Mn2Co2NiIrGa2 (space group P-4m2) by r²SCAN -> E_f -0.4 eV per atom
SrSnSiS4 (space group P21/m), electrons by HSE06 + spin-orbit coupling -> (S²σ/τ)_max at room temperature 11 ×10¹⁰ W/(m K² s), (S²σ/τ)_max at T = 600 K 21 ×10¹⁰ W/(m K² s), (S²σ/τ)_max at T = 900 K 28 ×10¹⁰ W/(m K² s)
Mg2HgZnSe4 (space group I-42m), electrons by r2SCAN + spin-orbit coupling -> Seebeck coefficient at 900 K and a carrier concentration of 1e+18 cm⁻³ -407 μV/K, Seebeck coefficient at 900 K and a carrier concentration of 1e+19 cm⁻³ -218 μV/K, Seebeck coefficient at 900 K and a carrier concentration of 1e+20 cm⁻³ -81 μV/K
KCuAl2Te4 (space group I41/acd) by r²SCAN -> magnetic moment 0.0 μB per atom
(001) ZrZn₂Ga surface (space group P4/mmm) by r²SCAN -> surface formation energy 1.6 J/m^2
TlPuTiCl₆ (space group C2/c) by r2SCAN+U+rVV10 -> m* of holes at 10° from the normal to (100) 16 m_e, mh* (∥ b) 29 m_e, effective mass of holes at 10° to the c-axis 36 m_e
BeCuAgGeS₄ (space group I4̄) by PBEsol -> hole effective mass (harmonic mean over directions) 0.280 m_e
Ge₁₉Se₅₁S₃₀ glass (at.%) by r2SCAN+rVV10 (remark: a learned potential made the glass) -> ρ 3.592 g/cm^3, Young's modulus E 12.404 GPa, average atomic coordination 2.380, bond length (mean) 2.299 Å, formation energy per atom (E_form) -0.099 eV per atom
(101̄0) Sr₂AsCl surface (space group R3̄m), 7.7 Å thick film by HISS -> theoretical bandgap 0.0 eV
SrGa₃Al (space group I4mm) by r²SCAN -> shortest Ga–Al distance 2.55 Å, shortest Sr–Ga distance 3.37 Å
Y₂Pd₃ZnSn₄ (space group P4̄m2) by r²SCAN -> resistivity × MFP, worst axis 28.1 ×10⁻¹⁶ Ω m²
Sm₄MgRu (space group F4̄3m) by r²SCAN -> lowest antisite pair formation energy 1.04 eV
Ta₂V₃Sn (space group P6₃/mmc) by r²SCAN (remark: metallic, and in good metals electrons carry most of the heat) -> K/G 3.79, speed of longitudinal sound waves 4.80 km s⁻¹, sound velocity vT (shear mode) 2.12 km s⁻¹, average elastic wave velocity vm 2.39 km s⁻¹, Debye temperature (ΘD) 282 K, minimum lattice thermal conductivity 0.79 W m⁻¹ K⁻¹
Cd(NO₃)(OH)·H₂O (space group Pbca) by r2SCAN+rVV10 -> O 2p electron count per atom (filled states) 4.8, occupied O 2p band center relative to the valence band maximum -3.20 eV
Ta₂SiTe₄ (space group P2₁/c) by r2SCAN+rVV10 -> ⟨q_Bader⟩(Ta) 1.15 e, ⟨q_Bader⟩(Si) -0.11 e, ⟨q_Bader⟩(Te) -0.55 e
In5As3S3 (space group Pmm2) by r2SCAN+D4 -> hole effective mass (harmonic mean over directions) 0.200 m_e
La₅BiSe₄ (space group Immm) by r2SCAN+rVV10 -> interband part of Im ε(ω) at a photon energy of 3 eV 4.4, interband part of Im ε(ω) at a photon energy of 5 eV 7.4
stannite CuZn₂GaSe₄ by HSE06 + spin-orbit coupling -> σ/τ at zero doping and T = 900 K 9.9e-05 ×10¹⁸ per Ω m s
Ac3N2 (space group R-3m), (01-18) surface by r²SCAN -> surface formation energy 0.6 J/m^2
L12 ZrPt₃ (space group Pm3̄m) by r²SCAN -> unscreened free-electron (Drude) plasma energy 2.35 eV, position of the lowest plasmon resonance 12.85 eV, interband absorption edge 0.63 eV, fraction of incident sunlight absorbed by an opaque specimen 43 %, fraction of daylight transmitted by a 10-nm-thick film 13 %, average interband ε₂ between 800 and 2500 nm 12
huntite-type YGa3(BO3)4 (space group R32) by r²SCAN -> clamped-ion dielectric permittivity ε(∞) 3.33, ε_ionic 10.8, refr. index 1.82, double refraction 0.083, reflectivity below the band gap 0.085, electronic contribution to the polarizability 20.0 Å³ per formula unit
dolomite-type MgSn(BO₃)₂, conduction electrons by HSE06 + spin-orbit coupling -> Seebeck coefficient at 600 K and a carrier concentration of 1e+18 cm⁻³ -548 μV/K, Seebeck coefficient at 600 K and a carrier concentration of 1e+19 cm⁻³ -351 μV/K, Seebeck coefficient at 600 K and a carrier concentration of 1e+20 cm⁻³ -168 μV/K, Seebeck coefficient at 600 K and a carrier concentration of 1e+21 cm⁻³ -55 μV/K
LaY₂Al₆ (space group P6/mmm) by r²SCAN -> position of the reflectivity dip 420 nm, reflectance at the dip 54 %
Re on amorphous Al2O3 by r²SCAN (remark: a learned potential made the glass; this method failed a lab check: effective work function on HfO₂) -> Φm,eff 4.354 eV
ZrAuIn (space group F-43m) by r²SCAN -> splitting of the top two valence bands 0.00 eV
ordered ZnS₀.₅Se₀.₅ (space group Cm), Cm-ordered, unlike-pair fraction 61% by r²SCAN -> E − E(Cm order, 44% unlike pairs) -3.145 meV/atom
PbO (space group P4/nmm) by r2SCAN+D3 -> volume per atom 20 Å³ per atom [experiment: volume = 19.83 Å³/atom (295 K, diffraction)]
amorphous Si60Al18Zr13Mg9 oxide by r2SCAN+rVV10 (remark: a learned potential made the glass) -> ρ 2.862 g/cm^3, Young's modulus E 86.445 GPa, average coordination number of the cations 4.371, bond length (mean) 1.780 Å, formation energy per atom (E_form) -3.067 eV per atom
Heusler Co2FeGe (space group Fm-3m) by r²SCAN -> Co 3d electron count per atom (filled states) 7.9, occupied Co 3d band center relative to the Fermi level -2.76 eV, Fe 3d electron count per atom (filled states) 6.6, occupied Fe 3d band center relative to the Fermi level -3.87 eV, Ge 4s electron count per atom (filled states) 1.4, occupied Ge 4s band center relative to the Fermi level -10.49 eV
Cs2BaCu2F7 (space group I4/mmm) by HSE06 -> maximum absolute local magnetic moment on Cu (atomic-sphere integration) 0.42 μ_B
Sr₂TiPbO₆ (space group Fm3̄m) by PBEsol -> lowest optical phonon frequency at Γ (imaginary shown as negative) -175.6 cm^-1, mean electronic dielectric constant ε∞ 5.578, static refractive index n(0) averaged over directions 2.362, double refraction (ne − no) 0.000
GeSSe (space group I2₁2₁2₁) by M06-2X -> theoretical smallest direct gap 5.719 eV